Mg4Ag2Ga5 (P2/m)
functional: r²SCAN
interband ε2 (3 eV): 9.2
interband ε2 (5 eV): 2.4

Cd2Si2P3Bi (C2)
functional: MACE-MPA-0 (machine-learned potential)
remark: without LO-TO splitting
highest zone-center phonon: 411 cm⁻¹

nickel(II) telluride (Cmcm)
functional: r²SCAN
magnetic moment: 0.00 μB per atom

α-alumina (R-3c), interstitial Mg atom (Mg_i), in the growth limit that most favours this defect
functional: r2SCAN with HSE06 band edges
remark: further charges may be stable
formation energy with Fermi level at valence band top (charge +2): -5.15 eV

HoSeH (P-6m2)
functional: PET-OMat-S (machine-learned potential)
remark: not the ground state
volume: 16.5 Å³ per atom

Fe-langasite Sr3Fe3Si2NbO14, collinear up-up-down state
functional: r²SCAN
remark: doubtful: differences from other cells or methods may come from unequal k-meshes, smearings or other settings
largest spin moment on one atom: 3.719 μB
lab value: Sr3Fe3Si2NbO14 (P321): ordered moment = 3.87 μB (for Fe, 1.8 K, neutron powder diffraction)

orthorhombic barium titanate, interstitial Ti (Ti_i)
functional: HSE06
remark: By its imaginary polar vibration the perfect crystal would distort at 0 K, and these numbers are for the undistorted form
zero phonon line (hole capture at charge +3): 2.21 eV
relaxation energy (hole capture at charge +3): 0.84 eV
emission peak if radiative (hole capture at charge +3): 1.37 eV
emission width at 300 K (hole capture at charge +3): 0.61 eV

La2Pt3GaGe4 (P-4m2)
functional: r²SCAN
field gradient's asymmetry (La): 1
quadrupole coupling size (La): 20.7 MHz
highest NQR line (La): 3.96 MHz
field gradient Vzz (Ga): -7.65 ×10²¹ V/m²
field gradient's asymmetry (Ga): 0.00

scheelite-type rubidium perrhenate
functional: r2SCAN+rVV10
formation energy: -2.06 eV per atom
lab value: formation enthalpy = -256.9 kcal/mol (298 K)

CrFe2As6 (P2/m)
functional: r²SCAN
electrons per atom (filled shells, As 4p): 3.4
band centre from the Fermi level (filled shells, As 4p): -3.44 eV

stannite Ag2CdGeSe4 (I-42m), Sb on Ge's site
functional: r2SCAN+rVV10 with HSE06 band edges
zero phonon line (hole capture at charge 0): 0.67 eV
relaxation energy (hole capture at charge 0): 0.28 eV
mean phonon energy (hole capture at charge 0): 20 meV
lower bound on the Huang Rhys factor (hole capture at charge 0): 13.8
classical barrier to nonradiative capture (hole capture at charge 0): 0.14 eV
emission peak if radiative (hole capture at charge 0): 0.40 eV

LiSiB6 (Cmce)
functional: r²SCAN
rms displacement along one axis at 0 K (Li): 0.095 Å
rms displacement along one axis at 0 K (Si): 0.041 Å
rms displacement along one axis at 0 K (B): 0.051 Å

Ag2AuTe5 (C2/m)
functional: r2SCAN+rVV10
elastic constant (C46): 0.2 GPa

ZrTaNb (I4mm)
functional: r²SCAN
interband ε2 (3 eV): 15
interband ε2 (5 eV): 17

Ni3Se8 (R-3)
functional: r²SCAN
field gradient Vzz (Ni): 1.70 ×10²¹ V/m²
field gradient's asymmetry (Ni): 0.47
quadrupole coupling size (Ni): 6.64 MHz
highest NQR line (Ni): 3.44 MHz

a-(HfO2)0.81(MgO)0.164(La2O3)0.026
functional: r2SCAN+rVV10
remark: a learned potential made the glass
harmonic heat capacity (100 K): 0.124 J/(g K)
harmonic heat capacity (150 K): 0.186 J/(g K)
harmonic heat capacity (200 K): 0.234 J/(g K)
harmonic heat capacity (250 K): 0.270 J/(g K)
harmonic heat capacity (300 K): 0.296 J/(g K)
harmonic heat capacity (400 K): 0.329 J/(g K)

Ba2Zn2Bi2O (P63/mmc)
functional: r²SCAN
r2SCAN gap without the coupling: 0.12 eV

β-Ba2TiO4(001) covered by cubic CaS(100)
functional: r2SCAN+rVV10 with HSE06 band edges
valence offset (film less substrate): 1.38 eV
conduction offset (film less substrate): -0.985 eV

Cs2NaLuAt6 (Fm-3m)
functional: r2SCAN+rVV10
electrons per atom (filled shells, Cs 5p): 6.0
band centre from the valence band top (filled shells, Cs 5p): -8.00 eV
electrons per atom (filled shells, Lu 5d): 1.9
band centre from the valence band top (filled shells, Lu 5d): -2.62 eV
electrons per atom (filled shells, Lu 4f): 14
band centre from the valence band top (filled shells, Lu 4f): -4.76 eV

VNiRuGe (I-4m2)
functional: r2SCAN+SOC
orbital moments (spins along c, V): 0.003 μB
orbital moments (spins along c, Ni): 0.020 μB
orbital moments (spins along c, Ru): 0.005 μB
orbital moments (spins along a, V): -0.006 μB
orbital moments (spins along a, Ni): 0.013 μB
orbital moments (spins along a, Ru): 0.006 μB

NbSn2Se2S4 (C2/m)
functional: HSEsol
computed band gap: 0.00 eV

Sr4Sb2Te (I-42d), temperature: 300, bands: hse06, carriers: electrons, doping: 19
functional: strained cells' levels (r2SCAN, without spin-orbit coupling)
electrons' deformation potential: 2.2 eV

SrPt6P2 (Pa-3)
functional: r²SCAN
colour CIELAB (L*): 76
colour CIELAB (a*): 3
colour CIELAB (b*): 3
colour CIELAB (C*): 4

monoclinic hafnium oxide (P21/c), C-on-O substitution neighboring a Ca-on-Hf substitution (C_O–Ca_Hf)
functional: HSE06
transition level above valence band (0/-1): 3.45 eV
transition level below conduction band (0/-1): 2.24 eV
transition level above valence band (-1/-3): 3.75 eV
transition level below conduction band (-1/-3): 1.94 eV
transition level above valence band (-3/-4): 4.08 eV
transition level below conduction band (-3/-4): 1.60 eV

titanium oxyfluoride (P4/mmm)
functional: r²SCAN
distance to the next valence band: 0.00 eV

CuTh4Se3 (I4/mmm)
functional: r2SCAN+rVV10
formation energy: -1.36 eV per atom

MgMo2O2(PO4)2 (P1)
functional: r2SCAN+U and HSE06
remark: signs depend on the cell's orientation
piezoelectric stress coefficient (e11): 0.08 C/m²
piezoelectric stress coefficient (e12): 0.10 C/m²
piezoelectric stress coefficient (e13): 0.17 C/m²
piezoelectric stress coefficient (e14): -0.05 C/m²
piezoelectric stress coefficient (e15): -0.05 C/m²
piezoelectric stress coefficient (e16): -0.10 C/m²

Ti3W3Al2 (R32), (10-10) surface, 10.2 Å film
functional: HSEsol
computed band gap: 0.00 eV

SrBr2·6H2O (P321)
functional: r2SCAN+rVV10 and r2SCAN
electron Frohlich coupling: 3.34
electron polaron binding: 129 meV
electron polaron mass: 0.86 m_e
hole Frohlich coupling: 8.67
mean longitudinal polar phonon: 37 meV

Pu7GeBr12 (R-3)
functional: r2SCAN+U
magnetic moment: 2.00 μB per atom

crystalline W3TiN4 on top of amorphous ZrO2
functional: r²SCAN
remark: a learned potential made the glass
work function of the parted electrode: 3.625 eV
unrelaxed work of separation: 2.678 J/m²

Rh4IrIn5 (P4/mmm)
functional: r²SCAN
volume: 16.5 Å³ per atom